LDA predicts that L12 scandium trialuminide (in the unit cell of ScGa₃) has a theoretical band gap of 0.00 eV.

HSE06 predicts that RbPN₂ (I4̄2d, No. 122) has a theoretical band gap of 4.48 eV.

In experiments on unstrained Ta (Im-3m), the band gap is 0 eV (a metal, no gap). PBEsol gives alpha-tantalum (-1% (001) biaxial strain) a theoretical band gap of 0.00 eV.

HSE06+D3 predicts that ZnBrCl (Cmc2₁, No. 36) has a theoretical band gap of 4.94 eV.

PBE gives Zr₂TiHfO₈ (I4̄2m, No. 121) (+0.75% strain applied along the [001] axis) a theoretical band gap of 3.38 eV.

Experiment gives LuRbS2 (R-3m) a band gap of 4.0 eV (doped, band edge in photoluminescence excitation). HSE06 predicts that LuRbS₂ (R3̄m, No. 166) has a theoretical band gap of 3.21 eV.

When Mg (hex, P63/mmc) at ambient pressure is measured, the band gap is 0 eV (a metal, no gap). LAK predicts that hcp Mg (P63/mmc) (at 2 GPa) has a theoretical band gap of 0.00 eV.

HSE06@PBE predicts that MgCd2S3 (P3m1) has a theoretical band gap of 2.55 eV.